At the optPBE-vdW level, CrBrI₂ (Ama2) (remark: not the ground state) shows a V/N of 34.8 Å³/atom.

According to r²SCAN+U+rVV10, CuO (C2/c) has a V/N of 9.8 Å³/atom. In experiments on CuO (Cc), the volume is 10.19 Å³/atom (diffraction).

At the r2SCAN level, In₄BiSb₃ (P4̄3m) (+0.8% uniaxial strain parallel to [001]) shows a V/N of 36.1 Å³/atom.

At the r²SCAN+rVV10 level, RbC₆HO₄Cl₂·2H₂O (P2₁/c) shows a V/N of 11.8 Å³/atom. As measured, it has a volume of 12.49 Å³/atom (293 K, diffraction).

At the PBEsol level, CaGe (Cmcm) (+1.5% biaxial strain parallel to (001)) shows a V/N of 24.5 Å³/atom.

At the r2SCAN level, Al4Se3Po2 (C2/m) shows a V/N of 23.8 Å³/atom.

According to r2SCAN, NbVW (Imma) has a V/N of 16.2 Å³/atom.

At the r2SCAN level, a random mixed crystal of ZnₓMg₁₋ₓO (x = 0.933) (P6₃mc) shows a V/N of 11.8 Å³/atom.